First-principles data

compound; space group; case; functional; mean atomic volume [Å³ per atom]; measured
BaAg2; Cmmm; -; HISS; 31; BaAg2 (Imma): volume 27.99 Å³/atom (293 K, diffraction)
NbFe2Al; P4/mmm; -; HSE06; 13; -
antiperovskite Sc3InN; Pm-3m; +1.5% uniaxial strain along [001]; PBEsol; 17; unstrained Sc3InN (Pm-3m): volume 17.60 Å³/atom (diffraction)
LuBiO3; R3c; -; r²SCAN; 15; -
Ti6HfAl; P-3m1; 2 + 2 superlattice; PBEsol; 17; -
GaP; I4mm; -; PET-OMAD-S (machine-learned potential); 18; GaP (F-43m): volume 20.24 Å³/atom (diffraction)
C14H18Cl2N2Pt; P2_1/c; -; r2SCAN+rVV10; 10; -
CaSc2O4; Cmcm; -; r²SCAN; 12; CaSc2O4 (Pnma): volume 12.20 Å³/atom (diffraction)
MgGa9Al2; P4/mmm; -; r²SCAN; 17; -
K5AuPoO2; P4/mmm; -; r2SCAN+rVV10; 30; -
CsTlZnCl4; P2_1/m; -; r2SCAN+rVV10; 30; -
B11 TiCu; -; -; GAM; 15; volume 14.22 Å³/atom (diffraction)